Values from experiment

formula, source, unit cell volume [Å³]
"LiSi3Pd (I4mm, Z = 2, diffraction)", measured, 178
"Nb3S4 (hexagonal, P63/m, 14 atoms per cell)", measured, 268
"Mg3Al2Si3O12 (Ia-3d, 160 atoms per cell, 298 K, diffraction)", measured, 1500
"LaVO4 (I41/amd, Z = 4, powder)", measured, 364
"Zr2VAl3 (alloy, P63/mmc, 12 atoms per cell, 295 K, powder XRD)", measured, 212
"Gd (hcp, P63/mmc, 2 atoms per cell, 298 K)", measured, 65
"NdInCu2 (Fm-3m, 16 atoms per cell, diffraction)", measured, 307
"CoTiO3 (ilmenite, R-3, hexagonal axes, Z = 6, 150 K, neutron powder diffraction)", measured, 309
"CoTe2 (CdI2 type (C6), P-3m1, 3 atoms per cell)", measured, 67
"K2ZrF6 (Cmcm, 36 atoms per cell, diffraction)", measured, 521
"B2Pb4O7 (Aea2, Z = 8, 296 K, diffraction)", measured, 1660
"InBi (P4/nmm, Z = 2, 300 K, quoted from Kubiak and Janczak)", measured, 120
"TmP (NaCl type, Fm-3m, 8 atoms per cell)", measured, 173
"NiAs2 (Pnnm, 6 atoms per cell)", measured, 98
"K2S (CaF2 type, Fm-3m, Z = 4)", measured, 397
"Sr6FeC2N7 (P21212, Z = 2, 295 K, diffraction)", measured, 564
"Na7Fe3O8 (P-1, Z = 2, diffraction)", measured, 492
"Ba2DySbO6 (cubic, Fm-3m, Z = 4)", measured, 599
"C7H8N4 (P21212, Z = 2, 293 K, diffraction)", measured, 370
"CaPH3O4 (P21/c, 36 atoms per cell, diffraction)", measured, 388
"NbO (Pm-3m, 6 atoms per cell, diffraction)", measured, 75
"DyCuPb (P63mc, Z = 2, X-ray diffraction)", measured, 133
"Ca2MgSi2O7 (akermanite, P-421m, Z = 2, single crystal, X-ray diffraction)", measured, 308
"H8C3NCl (P212121, 104 atoms per cell, 150 K, diffraction)", measured, 927